{"formula": "LiPd4InSi", "sg": "P4/mmm", "xc": "PBEsol", "phonon-limited resistivity at 300 K [μΩ cm]": 6.8}
{"formula": "Rb2KCl3", "sg": "P-3m1", "xc": "PBE", "formation energy [eV per atom]": -1.99}
{"formula": "W2MoGe2Si4", "sg": "Imm2", "case": "(010) facet, 19.6 Å thick layer", "xc": "PET-OMAD-S (machine-learned potential)", "surface energy [J/m²]": 2.37}
{"formula": "Ba2CrSe2Br2", "sg": "I4/mmm", "xc": "r2SCAN+rVV10", "density [g/cm³]": 5.01, "energy above competing phases [meV/atom]": 57, "cohesive energy [eV/atom]": 4.30}
{"formula": "Ac4Pd11Cu", "sg": "I4/mmm", "xc": "r2SCAN", "formation energy [eV per atom]": -0.69}
{"formula": "Rb2LuInF6", "sg": "R-3", "xc": "the Bethe-Salpeter equation (on r2SCAN's bands)", "binding energy of the lowest singlet exciton by the Bethe-Salpeter equation [eV]": 1.296, "height of the first bright exciton above the lowest singlet [meV]": 0.000, "total oscillator strength of the first bright exciton [per nm³]": 2.97, "height of the lowest singlet exciton above the lowest triplet [meV]": 1682.5}
{"formula": "B1 LuSe", "xc": "PBEsol with the coupling to phonons", "Sommerfeld coefficient γ [mJ/(mol K²)]": 4.37}
{"formula": "CsNbBr3", "sg": "P6_3/mmc", "xc": "HSE06", "largest atomic moment [μB]": 1.74, "magnetisation [T]": 0.00}
{"formula": "IrZn3", "sg": "P6_3/mmc", "xc": "r2SCAN", "volume [Å³ per atom]": 13.6}
{"formula": "CuPt-ordered GaAs0.5P0.5", "sg": "R3m", "xc": "HSE06", "calculated least direct gap [eV]": 1.92, "experiment": "GaAs0.5P0.5 (alloy, F-43m): smallest direct gap = 2.04 eV (polycrystal, 1e+17 carriers per cm³, 300 K, electroreflectance)"}
{"formula": "VBr4", "sg": "Cmmm", "case": "u: 7.0, double counting: following, kelvin: 600", "xc": "PBEsol+DMFT at 600 K with U = 7 eV, paramagnetic", "paramagnet's gap by DMFT [eV]": 0.0, "mass enhancement by DMFT": 3.2, "electronic heat capacity coefficient γ by DMFT, per formula unit [mJ/(mol K²)]": 61.9, "paramagnet's largest lasting local moment along one axis by DMFT [μB]": 1.2, "largest instantaneous local moment along one axis by DMFT [μB]": 1.84}
{"formula": "rock-salt ScN", "sg": "Fm-3m", "case": "+0.75% equibiaxial strain in (001)", "xc": "r2SCAN", "volume [Å³ per atom]": 11.5, "experiment": "unstrained ScN (Fm-3m): volume = 11.39 Å³/atom (diffraction)"}
{"formula": "ordered ZnS0.5Te0.5", "sg": "R3m", "case": "(11-20) facet, 6.1 Å thick layer", "xc": "PBE", "surface ionization energy [eV]": 5.48}
{"formula": "Cs4Mn2PdF12", "sg": "I4_1/amd", "xc": "r2SCAN+U", "largest atomic moment [μB]": 3.23, "magnetisation [T]": 0.00, "lead of parallel spins over the best other order [meV per magnetic atom]": -3}
{"formula": "Mg4ZnO5", "sg": "I4/m", "case": "(110) surface, 9.4 Å film", "xc": "SevenNet-l3i5 (machine-learned potential)", "surface energy [J/m²]": 1.46}
{"formula": "Cs2Zr2O5", "sg": "C2/m", "case": "temperature: 300", "xc": "PET-MAD, anharmonic (SCPH), on a structure that the potential relaxed and DFT didn't", "lowest static frequency in the superlattice at 300 K by SCPH in a learned potential [cm⁻¹]": 28, "static frequency of the softest mode that doubles the cell at 300 K by SCPH in a learned potential [cm⁻¹]": 33, "anharmonicity σ at 300 K by SCPH in a learned potential": 0.23, "vibrational free energy at 300 K by SCPH in a learned potential [meV per atom]": 2.3, "temperature from which it is stable by SCPH in a learned potential [K]": 0.0}